According to a Pourbaix diagram (r2SCAN, with tabulated energies of ions and oxides), Cu1 Ti1 W1 in P4/nmm (pH: 7) has a driving force to decompose in water at pH 7 and 1.23 V of 6.13 eV per atom, a share of its atoms other than O and H that dissolve or leave as gas at pH 7 and 1.23 V of 33 % and a volume of the solids with oxygen that it turns into at pH 7 and 1.23 V, over its own of 1.2.